* F6 Mg1 Zr1 (R-3): r2SCAN0 volume 15.6 Å^3/atom
* Na3Co2O4 (C2/c): r²SCAN volume 12.1 Å^3/atom
* As1 Au1 Sr2 (Fm-3m): r²SCAN volume 27.5 Å^3/atom
* B6 P1 (R-3m), (0001) biaxial strain, ε = +1.2%: r²SCAN volume 8.9 Å^3/atom
* ErCo2B2 (Fddd): PBE volume 11.9 Å^3/atom
* As1 H1 Si1 (P2_1/m): r2SCAN+rVV10 volume 19.3 Å^3/atom
* C15 HfZn2 (Fd-3m), (001) biaxial strain, ε = -0.8%: revPBE volume 16.7 Å^3/atom; vs measured: unstrained HfZn2 (Fd-3m): volume = 16.34 Å³/atom (diffraction)
* Cu2 Lu1 O4 Sc1 (Pnnm), nonmagnetic calculation: r²SCAN volume 13.6 Å^3/atom
* F5 Mo1 Pd1 (Amm2): r2SCAN+U volume 16.8 Å^3/atom
* CrB-type ScSi: PBEsol volume 17.7 Å^3/atom
* beta-PbO (Pbcm): r²SCAN volume 20.5 Å^3/atom; vs measured: volume = 19.30 Å³/atom (diffraction)
* SmMg4Tl5 (P4/m): r²SCAN volume 24.7 Å^3/atom
* Li2 Ni1 O4 Pt1 (P2/m): r2SCAN+U volume 9.3 Å^3/atom
* NiSi2 (Fm-3m), at 6 GPa: r²SCAN volume 12.6 Å^3/atom; vs measured: NiSi2 (Fm-3m) at ambient pressure: volume = 13.17 Å³/atom (diffraction)
* Li4 Mo5 O10 (C2): r2SCAN+U volume 10.8 Å^3/atom
* As1 Cs3 O4 (R3m): r²SCAN volume 24.0 Å^3/atom; vs measured: As1 Cs3 O4 (Pnma): volume = 23.30 Å³/atom (diffraction)
* tausonite (SrTiO3): PET-OMat-S (machine-learned potential) volume 12.3 Å^3/atom; vs measured: volume = 11.91 Å³/atom (diffraction)
* T2-MgAl2C2, (11-20) biaxial strain, ε = +1.6%: PBE+D3(BJ) volume 11.5 Å^3/atom; vs measured: unstrained MgAl2C2 (P-3m1): volume = 11.49 Å³/atom (298 K, diffraction)
* HfZrCAs (P4/mmm): SevenNet-0 (machine-learned potential) volume 16.4 Å^3/atom
* wurtzite SiC, -2.4% axial strain in the [0001] direction: Vashishta (force field) volume 10.1 Å^3/atom; vs measured: unstrained SiC (P63mc): volume = 10.34 Å³/atom (diffraction)
* As1 F7 Rb1 Sb1 (P2_1): r2SCAN+D3 volume 17.8 Å^3/atom
* rhombohedral Sb (R-3m), +0.5% uniaxial strain along [1-100]: MACE-MPA-0 (machine-learned potential) (remark: doubtful: it relaxed to a cell whose proportions differ from the given one's by over 8%) volume 32.4 Å^3/atom; vs measured: unstrained Sb (R-3m): volume = 30.14 Å³/atom (diffraction)
* SrCuSn3 (I4mm): r²SCAN volume 25.9 Å^3/atom
* B1 Mg2 O5 Sc1 (P2/m): r²SCAN volume 10.0 Å^3/atom
* wurtzite ZnS, -2% axial strain in the [0001] direction: PET-OMat-S (machine-learned potential) volume 20.0 Å^3/atom; vs measured: unstrained ZnS (P63mc): volume = 19.81 Å³/atom (diffraction)
* monoclinic LiMnO2 (C2/m): r2SCAN+U volume 9.2 Å^3/atom; vs measured: LiMnO2 (Pmmn): volume = 9.26 Å³/atom (diffraction)
* rock-salt NaF: PBE volume 13.0 Å^3/atom; vs measured: volume = 12.49 Å³/atom (341 K, diffraction)
* Ge4 K3 Pt1 (Pmmn): r²SCAN volume 29.5 Å^3/atom
* Cl2 F2 Th1 (C2/m): r²SCAN volume 22.1 Å^3/atom
* ErVB3 (P21/m): PBE volume 10.8 Å^3/atom
* CsInSiO4 (Imm2): r2SCAN+rVV10 volume 18.3 Å^3/atom
* I2 Si1 (R-3m): r2SCAN+D4 volume 34.9 Å^3/atom